orthorhombic TlPdCrF$_6$ (Pmmm) | r²SCAN+U | E$_{form}$ -2.22 eV per atom
tetragonal W$_7$Ti (P$\bar{4}$m2) | PBEsol | E$_{form}$ 0.05 eV per atom
L12 TiIr$_3$ | PBEsol | E$_{form}$ -0.73 eV per atom
TaNb2N3 (P-6m2) | r²SCAN | E$_{form}$ -1.34 eV per atom
trigonal CaAl$_2$Ge$_2$ (P$\bar{3}$m1) | PBEsol | E$_{form}$ -0.41 eV per atom
orthorhombic SiS$_2$ (Pna2$_1$) | r²SCAN | E$_{form}$ -0.71 eV per atom [experiment: SiS2 (Ibam): formation enthalpy -250 kJ/mol (298 K, thermochemical tables)]
orthorhombic ThRhH$_5$ (Pmc2$_1$) | r²SCAN | E$_{form}$ -0.40 eV per atom
hexagonal W$_3$Si$_4$N$_9$ (P$\bar{6}$m2) | PBE | E$_{form}$ -0.81 eV per atom